Computed values

We ran GGA-PBEsol on AgInSr (Imm2) (under biaxial strain of -2.25% in the (001) plane, other dimensions fixed) (remark: without LO-TO splitting) and found that its highest optical phonon frequency at Γ is 151 1/cm.
We ran HSE06 hybrid DFT on MoN<sub>3</sub>Sc (Ama2) ((100) biaxial strain, ε = +1.5%) and found that its length of lattice vector a is 3.540 angstrom, its cell length b is 14.50 angstrom, its unit-cell edge length c is 5.147 angstrom, its D<sub>calc</sub> is 4.599 g/cm³, its average nearest-neighbor distance is 1.892 angstrom and its shortest N–X distance (X in the first shell) is 1.761 angstrom.
We ran HSE06 + SOC on Ba<sub>3</sub>Cu<sub>2</sub>Mg<sub>2</sub>P<sub>4</sub> (P-3m1) and found that its n<sub>i</sub>(600 K) is 8.3e+16 per cm³ and its n<sub>i</sub>(900 K) is 1.5e+18 per cm³.
When AlNi<sub>12</sub>Pt<sub>3</sub> (P4/mmm) is calculated with r2SCAN meta-GGA, the avg. Bader charge (Ni) is 0.00 e, the avg. Bader charge (Pt) is -0.69 e and the avg. Bader charge (Al) is 2.01 e.
We ran GGA-PBEsol on the Si<sub>2</sub>Ta (102) surface (I4/mmm) and found that its electron work function is 4.7 eV. Experimentally, Si2Ta (P6222) has a work function of 4.71 eV (298 K).
When F on O's site in Sn3GeO8 (Immm) (site 8m at 0.27 0 0.19) is calculated with HSE06 hybrid DFT, the trap level E<sub>t</sub> − E<sub>v</sub> (+/0) is 2.87 eV and the trap depth E<sub>c</sub> − E<sub>t</sub> (+/0) is 0.02 eV.
We ran PBEsol+DMFT on La<sub>2</sub>MnNiO<sub>6</sub> (P2<sub>1</sub>/c) and found that its maximum long-time d-shell magnetic moment in the paramagnetic phase is 2.946 μB and its highest instantaneous on-site magnetic moment of the d electrons is 3.141 μB.
We ran r2SCAN meta-GGA on AlMnNiTi (F-43m) and found that its F<sub>vib</sub> including zero-point energy at 50 K is 48 meV per atom, its F<sub>vib</sub> including zero-point energy at 100 K is 47 meV per atom, its F<sub>vib</sub> including zero-point energy at 200 K is 38 meV per atom, its F<sub>vib</sub> including zero-point energy at 298 K is 19 meV per atom, its F<sub>vib</sub> including zero-point energy at 600 K is -78 meV per atom and its F<sub>vib</sub> including zero-point energy at 1000 K is -264 meV per atom.
When the C49 Si<sub>2</sub>Ti (010) surface (top layer Si, then Ti) is calculated with r2SCAN meta-GGA, the surface energy is 1.8 J/m².
We ran r2SCAN+rVV10 shifted to the HSE06 gap on Br<sub>2</sub>Cl<sub>4</sub>K<sub>2</sub>Pu (C2/m) and found that its index of refraction for b-polarized light (589 nm) is 1.79, its refractive index n for 589 nm light polarised at 16° to the c axis is 1.81 and its index of refraction at 589 nm along a principal axis tilted 21° from a is 1.90.
When Al<sub>4</sub>Ge<sub>2</sub>PdY (R-3m) is calculated with r2SCAN meta-GGA, the modulus of rigidity (G) is 56 GPa and the elastic modulus (E) is 139 GPa.
When BiCl<sub>6</sub>MgRb (P312) (under an applied pressure of 4.5 GPa) is calculated with HSE06+BSE, the binding energy E<sub>b</sub> of the lowest-energy direct exciton is 0.827 eV, the E<sub>X</sub> (lowest bright state) is 4.104 eV, the strong-absorption edge at α = 10 × 10⁴ cm⁻¹ is 3.951 eV, the R at 589 nm is 12.30 % and the refractive index at 589 nm is 2.080.
When an interstitial H atom in InS<sub>3</sub>Sb (Pnma) is calculated with r2SCAN+rVV10 with HSE06 band edges, the E<sub>ZPL</sub> (hole capture, initial charge -1) is 1.68 eV and the structural relaxation energy after a defect of charge -1 captures a hole is 1.32 eV.
When Cs<sub>2</sub>PdSb<sub>2</sub> (Cmcm) is calculated with r2SCAN+rVV10, the principal component of the electric field gradient at the antimony site is 22.5 ×10²¹ V/m², the asymmetry parameter η of the Sb EFG tensor is 0.08, the Sb quadrupolar coupling constant C<sub>Q</sub> (absolute value) is 296 MHz and the position of the highest-frequency peak in the antimony NQR spectrum is 88.7 MHz.
We ran HSE06 hybrid DFT on CuNi<sub>2</sub>Sn (I4/mmm) ((001) biaxial strain, ε = -2%) (remark: doubtful: it relaxed to a cell whose proportions differ from the given one's by over 8%) and found that its volume is 13 Å^3/atom. When unstrained CuNi2Sn (Fm-3m) is measured, the volume is 13.05 Å³/atom (diffraction).
When RhIr2Al3 (P4/mmm) is calculated with r2SCAN meta-GGA, the ρλ figure of merit along the worst transport axis is 24.8 ×10⁻¹⁶ Ω m².